First-principles data

r2SCAN predicts that Rh2Mo3N (P4132) has a volume of 13.0 Å³ per atom.

PBEsol predicts that Pt2PdTe3Se3 (R3) has a volume of 21.7 Å³ per atom.

SOGGA predicts that AlNiAgHf (P63mc) has a volume of 15.8 Å³ per atom.

r2SCAN gives Y2Ru3Ir (R-3m) a volume of 17.7 Å³ per atom.

r2SCAN+rVV10 predicts that InAg2Se3 (Fdd2) has a volume of 26.8 Å³ per atom.

rigid-ion Morse (force field) gives SnZn2SiO6 (R3) (+2.4% (11-20) biaxial strain) a volume of 10.1 Å³ per atom.

PET-OMat-S (machine-learned potential) gives HfIr (P4/mmm) a volume of 17.5 Å³ per atom.

In the lab, unstrained Al (Fm-3m) shows a volume of 16.41 Å³/atom (diffraction). LDA predicts that dhcp Al (P63/mmc) (+2.25% (0001) biaxial strain) has a volume of 16.3 Å³ per atom.

r2SCAN+rVV10 gives Sn2Sb2Te4S (P-3m1) a volume of 30.6 Å³ per atom.

r2SCAN predicts that Ti3SnC (Cmcm) has a volume of 15.4 Å³ per atom.

r2SCAN gives MoEuBa2O6 (Fm-3m) a volume of 15.4 Å³ per atom.

r2SCAN predicts that NbY3O7 (P-1) has a volume of 13.3 Å³ per atom.

r2SCAN+U predicts that TaNi2Bi3O9 (P21/c) has a volume of 12.5 Å³ per atom.

r2SCAN+rVV10 gives VFr2S2 (Ibam) a volume of 33.3 Å³ per atom.

r2SCAN+U+rVV10 gives CrCs2I4 (I4/mmm) a volume of 43.8 Å³ per atom.

r2SCAN gives Nb3TiSr4O12 (Im-3m) a volume of 12.9 Å³ per atom.